Simulation summary

compound	symmetry	experiment	method	result
hexagonal diamond Sn	#194	Sn (I41/amd): cohesive energy = 3.12 eV per atom (0 K), Sommerfeld coefficient = 1.78 mJ/(mol K²) (from the heat capacity); Sn (gray, Fd-3m): formation enthalpy = -2.1 kJ/mol (298 K, relative to white Sn); Sn (white (β), I41/amd): density = 7.28 g/cm³ (298 K)	r²SCAN	E_above_hull 17 meV atom⁻¹; cohesion energy 3.24 eV atom⁻¹; density of states at the Fermi energy 0.02 per eV per atom; unrenormalized Sommerfeld coefficient γ_0 0.05 mJ/(mol K²); volumetric mass density 5.57 g/cm^3; formation energy with SOC 0.017 eV atom⁻¹
Ag3 Sn1 Sr4	#25	-	r²SCAN	E_above_hull 74 meV atom⁻¹; cohesion energy 2.77 eV atom⁻¹; density of states at the Fermi energy 0.65 per eV per atom; unrenormalized Sommerfeld coefficient γ_0 12.32 mJ/(mol K²); volumetric mass density 5.05 g/cm^3; formation energy with SOC -0.389 eV atom⁻¹
In1 O3 Sc1	#161	-	GGA-PBEsol	C_p(300 K) 99.55 J/(mol K); standard entropy at 298.15 K 96.65 J/(mol K); direction-averaged n(0) 2.191; extraordinary minus ordinary refractive index -0.069
Rh2 Ta1	#65	-	r²SCAN	E_above_hull 0.0 meV atom⁻¹; cohesion energy 6.92 eV atom⁻¹; density of states at the Fermi energy 0.40 per eV per atom; unrenormalized Sommerfeld coefficient γ_0 2.85 mJ/(mol K²); volumetric mass density 14.38 g/cm^3; formation energy with SOC -0.640 eV atom⁻¹